crystal	space group	system	theory	remark	result	experiment
Fe$_{3}$AlC	No. 166	(01-12) slab, 2 Fe termination above FeAlC and, on the other side, FeAlC termination above 2 Fe	r2SCAN	-	mean surface energy 2.50 J/m²; mean tensile surface stress averaged over directions 2.0 N/m	-
monolayer MgBr$_{2}$ stacked on monolayer GeSe	-	-	r2SCAN+rVV10	-	binding energy 12.7 meV/Å²; spacing 3.54 Å; interface dipole -0.138 eV	-
BaSrSb$_{2}$	No. 189	-	r2SCAN+rVV10 shifted to the HSE06 gap	-	refractive index at 589 nm (across c) 2.91; refractive index at 589 nm (along c) 5.92	-
AgCo(SO$_{4}$)$_{2}$	No. 12	-	r2SCAN+U	-	nearest neighbours (S–O) 1.45 Å; nearest neighbours (Co–O) 2.04 Å; nearest neighbours (Ag–O) 2.12 Å	-
AgZnF$_{6}$	No. 163	-	r2SCAN	-	energy above hull 7 meV/atom; cohesive energy 2.76 eV/atom; density 4.79 g/cm³	-
CdCl2-type cobalt dichloride	-	-	r2SCAN+U+rVV10	-	Neel temperature 20 K; mean field temperature 35 K; Curie Weiss temperature 28 K; magnon bandwidth 9.8 meV; fastest magnon speed 0.55 km/s; slowest magnon speed 0.42 km/s	Néel temperature 24.9 K (specific heat maximum), Curie-Weiss temperature 38.1 K (CdCl2 type, magnetic susceptibility)
SrAg$_{3}$Ga	No. 107	-	LDA	doubtful: it includes the strain energy of another functional's geometry	formation energy -0.22 eV/atom	-
ScZrTi	P-6m2	-	r2SCAN	-	colour CIELAB (L*) 80; colour CIELAB (a*) 0.00; colour CIELAB (b*) 3; colour CIELAB (C*) 3	-
CaCdGe	No. 189	holes	r2SCAN+SOC	The undoped crystal's own electrons and holes change the coefficient by 10 μV/K or more up to 10²⁰ per cm³ at 300 K, up to 10²⁰ at 600 K and up to 10²⁰ at 900 K, and the second set's often at heavier doping and lower temperature too. Those values, of which some even have their sign reversed, hang on the overlap, and on giving electrons and holes the same relaxation time. r2SCAN can close a real gap. HSE06 gives these bands no gap	Seebeck coefficient at 300 K (doping 1e+18 per cm³) -21 μV/K; Seebeck coefficient at 300 K (doping 1e+19 per cm³) -18 μV/K; Seebeck coefficient at 300 K (doping 1e+20 per cm³) 1 μV/K; Seebeck coefficient at 300 K (doping 1e+21 per cm³) 20 μV/K	-
Co$_{4}$Ni$_{5}$	No. 87	-	r2SCAN+SOC	-	orbital moments (spins along c, Co) 0.070 μB; orbital moments (spins along a, Co) 0.069 μB	-
MgZrN$_{2}$	No. 141	-3% biaxial strain in the (001) plane, other dimensions held	PET-MAD-S 1.6 (machine-learned potential)	-	energy relative to the unstrained cell 37.48 meV/atom; mean in-plane stress, positive in tension -19.02 GPa	-
Zn$_{2}$Sn$_{2}$As$_{3}$P	No. 5	Li-on-Zn substitution, in the growth that favours it most	r2SCAN+rVV10 with HSE06 band edges	-	formation energy with Fermi level in mid gap 0.41 eV	-
Co$_{2}$NiZnC	No. 123	-	r2SCAN	-	electrons per atom (filled shells, Co 3d) 7.8; band centre from the Fermi level (filled shells, Co 3d) -2.34 eV; electrons per atom (filled shells, Ni 3d) 8.8; band centre from the Fermi level (filled shells, Ni 3d) -2.12 eV; electrons per atom (filled shells, Zn 3d) 10; band centre from the Fermi level (filled shells, Zn 3d) -7.14 eV	-
Cs$_{2}$NpBr$_{6}$	No. 225	-	r2SCAN+rVV10	-	nearest neighbours (Np–Br) 2.76 Å; nearest neighbours (Cs–Br) 3.88 Å	-
SrZn2Sn2	P4/nmm	-	r2SCAN	-	field gradient Vzz (Sr) 1.97 ×10²¹ V/m²; field gradient's asymmetry (Sr) 0.00; quadrupole coupling size (Sr) 14.5 MHz; highest NQR line (Sr) 2.42 MHz	-
NaLa₂USe₆ (sodium lanthanum uranium selenide)	R3	-	r2SCAN+rVV10	-	energy above hull 115 meV/atom; cohesive energy 4.97 eV/atom; density 5.53 g/cm³; formation energy with spin-orbit coupling -1.804 eV/atom	-
Ag$_{2}$SiS$_{3}$	No. 36	-	r2SCAN	-	bulk over shear modulus 3.85; longitudinal sound speed 4.16 km/s; transverse sound speed 1.83 km/s; mean sound speed 2.06 km/s; Debye temperature 222 K; minimum lattice thermal conductivity 0.57 W/(m K)	-
tetragonal sodium tetrathiophosphate	-	-	rev-vdW-DF2	-	volume 21.1 Å³/atom	volume 21.44 Å³/atom (300 K, diffraction)
germanium(II) bromide	No. 64	-	r2SCAN+rVV10	-	field gradient Vzz (Ge) 0.63 ×10²¹ V/m²; field gradient's asymmetry (Ge) 0.08; quadrupole coupling size (Ge) 3.01 MHz; highest NQR line (Ge) 0.501 MHz; field gradient Vzz (Br) 0.64 ×10²¹ V/m²; field gradient's asymmetry (Br) 0.88	-
CsPN$_{2}$	No. 15	-	r2SCAN shifted to the HSE06 gap	-	refractive index at 589 nm (along b) 1.78; refractive index at 589 nm (perpendicular to the bc plane) 1.79; refractive index at 589 nm (along c) 1.89	-
Zn$_{2}$SnSiN$_{4}$	No. 31	at 300 K	r2SCAN	-	lattice thermal conductivity 38 W/(m K); isotopically pure lattice thermal conductivity 41 W/(m K); lattice thermal conductivity in 100 nm grains 11 W/(m K); lattice thermal diffusivity 15 mm²/s; isochoric heat capacity 2.46 MJ/(m³ K); heat capacity weighted anharmonic linewidth percent of frequency 0.70	-
NiCu$_{3}$Zn$_{2}$	No. 123	-	r2SCAN	-	density 8.89 g/cm³; energy above competing phases 20 meV/atom; cohesive energy 3.33 eV/atom; states at Fermi level 0.29 per eV per atom	-
BaAg2SnTeSe3	P1	-	r2SCAN+rVV10	-	mean electron effective mass 0.47 m_e	-
Mo$_{3}$S$_{5}$Se	No. 156	Ta-on-Mo substitution (site 2 of 3), 1 in 12	r2SCAN+rVV10	-	lattice constant a 3.216 Å; lattice constant c 18.49 Å; mean distance from the doped site to its 6 nearest neighbours 2.433 Å; change in volume per atom -0.205 %	-